Simulation summary

Task: estimate the DFT-r2SCAN result for SiO₂ (No. 167).
Answer: ω_max(Γ) without LO-TO splitting 1190 1/cm, strength of the most intense infrared absorption line from 770 to 1250 cm⁻¹, normalised to the whole-spectrum total 26 %, IR intensity of the strongest mode between 770 and 1250 cm⁻¹ 713 km/mol per formula unit, volume-normalized sum of IR mode intensities from 770 to 1250 cm⁻¹ 64.02 km/mol per Å³ and frequency of the strongest IR mode between 770 and 1250 cm⁻¹ 1055 1/cm
Experimentally, SiO2 (rutile (stishovite), P42/mnm) has a highest zone-centre phonon of 967 cm⁻¹ (Raman scattering).